{"formula": "AgNi2Sn", "sg": "Fm-3m", "xc": "PBEsol", "elastic tensor component C44 [GPa]": 83.57, "Hill-averaged Poisson ratio": 0.400}
{"formula": "intermetallic ScRh6Ir", "sg": "Fm-3m, cubic", "case": "wavelength: 633, thickness: 10", "xc": "PBEsol, for the best-conducting or the mean polarisation", "lowest plasmon energy for the most conductive or the average polarisation [eV]": 9.42}
{"formula": "Ag", "case": "under biaxial strain of +1.5% in the (001) plane, other dimensions fixed", "xc": "PBE", "density of states within about 0.2 eV of the Fermi energy [states/eV per atom]": 0.281, "average electron speed at the Fermi level [10⁵ m/s]": 13.80, "polarization-averaged intraband plasma energy [eV]": 8.875, "in-plane Drude plasma frequency [eV]": 8.875, "c-axis Drude plasma frequency [eV]": 8.874, "ρ × λ (directional average) [10⁻¹⁶ Ω m²]": 8.808, "expt.": "unstrained Ag (Fm-3m): plasma energy 9.2 eV (Drude fit with constant interband permittivity), plasma energy 9 eV, plasma energy 8.81 eV"}
{"formula": "niobium carbide (NbC2)", "sg": "P6/mmm, hexagonal", "xc": "r2SCAN", "theoretical density [g/cm³]": 7.135, "mean nearest-neighbour (NN) spacing [angstrom]": 2.030, "a [angstrom]": 3.192, "c lattice constant [angstrom]": 3.084, "average nearest-neighbor distance at the 3-coordinate C site [angstrom]": 1.843}
{"formula": "rubidium manganese zinc arsenide (RbMn2Zn2As3)", "sg": "Pmna, orthorhombic", "xc": "r2SCAN+rVV10", "largest atomic magnetic moment [μB]": 3.93, "saturation magnetization [T]": 0.00, "FM stabilisation energy against the most favourable competing order [meV per magnetic atom]": -305}
{"formula": "sodium yttrium silver sulfide (NaY2AgS4)", "sg": "P2/m, monoclinic", "xc": "r2SCAN", "net magnetic moment μ [μ_B/atom]": 0.0}
{"formula": "beta-In2CdSe4", "sg": "I-4, tetragonal", "xc": "r2SCAN+rVV10", "largest principal effective mass of holes [mₑ]": 0.83, "vertical energy spacing from the valence band edge to the next band below [eV]": 0.00, "closest approach in energy of the next band to the lowest conduction band in the vicinity of the CBM [eV]": 1.70, "closest approach in energy of the top valence band to the next lower band around the VBM [eV]": 0.00, "energy separation between the CBM and the opposite-spin conduction band edge [eV]": 0.00, "magnitude of the exchange splitting of the valence band edge [eV]": 0.00}
{"formula": "TiSiC", "sg": "I-4m2, tetragonal", "xc": "PET-OMAD-S (machine-learned potential)", "ΔH_f [eV/atom]": -0.1}
{"formula": "WGeTi", "sg": "I4mm, tetragonal", "xc": "r2SCAN", "lowest Γ-point phonon frequency excluding acoustic modes (imaginary reported as negative) [cm⁻¹]": 173.7}
{"formula": "Ag3MnO4", "sg": "P-43n", "xc": "PBE", "theoretical density [g/cm³]": 6.32, "energy above the convex hull of competing phases [meV atom⁻¹]": 89, "E_coh per atom [eV/atom]": 3.65}
{"formula": "intermetallic K2NaBi", "sg": "P6_3/mmc, hexagonal", "xc": "HSE06 with spin-orbit coupling", "signed inversion gap at the HSE06 level (positive if normal, negative if inverted) [eV]": -0.13, "HSE06 band gap including spin–orbit coupling [eV]": 0.00, "topological gap (HSE06) [eV]": 0.00}
{"formula": "magnesium cadmium sulfide (MgCdS2)", "sg": "P3m1, trigonal", "case": "uniaxially strained by +3% along [0001]", "xc": "RPBE", "calculated E_gap [eV]": 1.9}
{"formula": "alpha-Zn2BaP2", "xc": "r2SCAN", "theoretical density [g/cm³]": 5.17, "energy above the convex hull of competing phases [meV atom⁻¹]": -119, "E_coh per atom [eV/atom]": 3.20}
{"formula": "CsHICl", "sg": "P4/mbm", "xc": "r2SCAN", "r2SCAN electronic dielectric constant": 2.91}
{"formula": "calcium titanium fluoride (CaTiF5)", "sg": "C2/c, monoclinic", "xc": "r2SCAN+U", "ΔH_f [eV/atom]": -3.9}
{"formula": "intermetallic Li4AuGa", "sg": "I4/mcm, tetragonal", "case": "non-spin-polarized", "xc": "r2SCAN+rVV10", "theoretical density [g/cm³]": 4.57, "E_coh per atom [eV/atom]": 2.49, "electronic DOS g(E_F) [per eV per atom]": 0.343}
{"formula": "AlRbSiS4", "sg": "I222, orthorhombic", "xc": "PBEsol", "net magnetic moment μ [μ_B/atom]": 0.0}
{"formula": "Tl2Si4O9", "sg": "P-3, trigonal", "xc": "r2SCAN", "net magnetic moment μ [μ_B/atom]": 0.0}
{"formula": "Au", "xc": "PBEsol", "volume per atom [Å3/atom]": 17, "expt.": "volume 16.88 Å³/atom (293 K, diffraction)"}
{"formula": "Li2B2O3F2", "sg": "P21", "xc": "r2SCAN", "theoretical density [g/cm³]": 2.64, "energy above the convex hull of competing phases [meV atom⁻¹]": 77, "E_coh per atom [eV/atom]": 5.62}
{"formula": "intermetallic ZrAu2", "sg": "I4/mmm, tetragonal", "xc": "r2SCAN+rVV10", "largest atomic magnetic moment [μB]": 0.21, "saturation magnetization [T]": 0.00, "Fermi-level spin polarization magnitude [%]": 0.0, "FM stabilisation energy against the most favourable competing order [meV per magnetic atom]": -1}
{"formula": "GaInPAs", "sg": "P3m1, trigonal", "xc": "PBEsol", "ΔH_f [eV/atom]": -0.2}
{"formula": "NiNaAsO4", "sg": "R-3, rhombohedral", "xc": "r2SCAN", "largest atomic magnetic moment [μB]": 1.66, "saturation magnetization [T]": 0.00, "FM stabilisation energy against the most favourable competing order [meV per magnetic atom]": -7}
{"formula": "B1 SrS", "xc": "PBEsol", "a [angstrom]": 5.968, "theoretical density [g/cm³]": 3.739, "mean nearest-neighbour (NN) spacing [angstrom]": 2.984, "minimum first-shell coordination distance d_min of Sr [angstrom]": 2.984, "distance from Sr to its farthest first-shell neighbor [angstrom]": 2.984, "expt.": "a = 6.02 Å (cubic), density 3.7 g/cm³ (cubic, 288 K)"}